First-principles data

Task: estimate the r2SCAN result for GaSbZr2 in P2_1/m, monoclinic.
Answer: principal component of the electric field gradient at the gallium site -6.10 ×10²¹ V/m², η of the EFG at Ga 0.89, Ga quadrupolar coupling constant CQ (absolute value) 25.2 MHz, max. NQR freq. (Ga) 14.2 MHz, principal component of the electric field gradient at the antimony site -8.32 ×10²¹ V/m² and η of the EFG at Sb 0.42

Task: estimate the r2SCAN result for CaNSnY2 in P4/mmm, tetragonal.
Answer: principal component of the electric field gradient at the tin site 2.41 ×10²¹ V/m², η of the EFG at Sn 0.00, principal component of the electric field gradient at the nitrogen site 0.84 ×10²¹ V/m², η of the EFG at N 0.00, N quadrupolar coupling constant CQ (absolute value) 0.417 MHz and max. NQR freq. (N) 0.313 MHz

Task: estimate the r2SCAN result for Cu3La4Pd in Pmm2, orthorhombic.
Answer: principal component of the electric field gradient at the palladium site -7.16 ×10²¹ V/m², η of the EFG at Pd 0.91, Pd quadrupolar coupling constant CQ (absolute value) 114 MHz and max. NQR freq. (Pd) 30.7 MHz

Task: estimate the r2SCAN result for ZrCu4Si2 in P42/mnm.
Answer: principal component of the electric field gradient at the zirconium site -1.82 ×10²¹ V/m², η of the EFG at Zr 0.94, Zr quadrupolar coupling constant CQ (absolute value) 7.73 MHz, max. NQR freq. (Zr) 2.06 MHz, principal component of the electric field gradient at the copper site -0.99 ×10²¹ V/m² and η of the EFG at Cu 0.15

Task: estimate the r2SCAN result for Al8Au4SiY in I4/mmm, tetragonal.
Answer: principal component of the electric field gradient at the yttrium site 5.22 ×10²¹ V/m², η of the EFG at Y 0.00, principal component of the electric field gradient at the silicon site -1.29 ×10²¹ V/m² and η of the EFG at Si 0.00

Task: estimate the r2SCAN+rVV10 result for CaCl6Sr2 in P4_2/mnm, tetragonal.
Answer: principal component of the electric field gradient at the strontium site 2.49 ×10²¹ V/m², η of the EFG at Sr 0.48, Sr quadrupolar coupling constant CQ (absolute value) 18.4 MHz, max. NQR freq. (Sr) 3.01 MHz, principal component of the electric field gradient at the calcium site -0.76 ×10²¹ V/m² and η of the EFG at Ca 1

Q: What does r2SCAN give for Ga2NV6 in I4/mmm, tetragonal?
A: The principal component of the electric field gradient at the gallium site is 0.67 ×10²¹ V/m², the η of the EFG at Ga is 0.00, the Ga quadrupolar coupling constant CQ (absolute value) is 2.76 MHz, the max. NQR freq. (Ga) is 1.38 MHz, the principal component of the electric field gradient at the nitrogen site is -1.91 ×10²¹ V/m² and the η of the EFG at N is 0.00.

Q: What does r2SCAN give for Ru2Si2Y in I4/mmm, tetragonal?
A: The principal component of the electric field gradient at the silicon site is 2.32 ×10²¹ V/m² and the η of the EFG at Si is 0.00.

Q: What does r2SCAN+rVV10 give for SrCaSe2 in R-3m?
A: The principal component of the electric field gradient at the strontium site is -0.74 ×10²¹ V/m², the η of the EFG at Sr is 0.00, the Sr quadrupolar coupling constant CQ (absolute value) is 5.42 MHz, the max. NQR freq. (Sr) is 0.904 MHz, the principal component of the electric field gradient at the calcium site is 0.27 ×10²¹ V/m² and the η of the EFG at Ca is 0.00.

Task: estimate the r2SCAN result for InMgPd2 in Cmcm, orthorhombic.
Answer: principal component of the electric field gradient at the magnesium site -0.19 ×10²¹ V/m², η of the EFG at Mg 0.27, Mg quadrupolar coupling constant CQ (absolute value) 0.898 MHz, max. NQR freq. (Mg) 0.266 MHz, principal component of the electric field gradient at the palladium site -1.23 ×10²¹ V/m² and η of the EFG at Pd 1

Task: estimate the r2SCAN result for Co8NiY3 in R-3m, rhombohedral.
Answer: principal component of the electric field gradient at the nickel site -4.18 ×10²¹ V/m², η of the EFG at Ni 0.00, Ni quadrupolar coupling constant CQ (absolute value) 16.4 MHz and max. NQR freq. (Ni) 8.18 MHz

Q: What does r2SCAN give for titanium(IV) oxide (TiO2) in Pnma, orthorhombic?
A: The principal component of the electric field gradient at the titanium site is 2.09 ×10²¹ V/m², the η of the EFG at Ti is 0.10, the Ti quadrupolar coupling constant CQ (absolute value) is 12.5 MHz and the max. NQR freq. (Ti) is 2.67 MHz.
In experiments on TiO2 (I41/amd), the quadrupole coupling is 4.79 MHz (for Ti, for ⁴⁹Ti, at room temperature, by nuclear magnetic resonance, on a powder). In experiments on TiO2 (P42/mnm), the field gradient asymmetry is 0.19 (for Ti, at room temperature, by nuclear magnetic resonance, on a powder).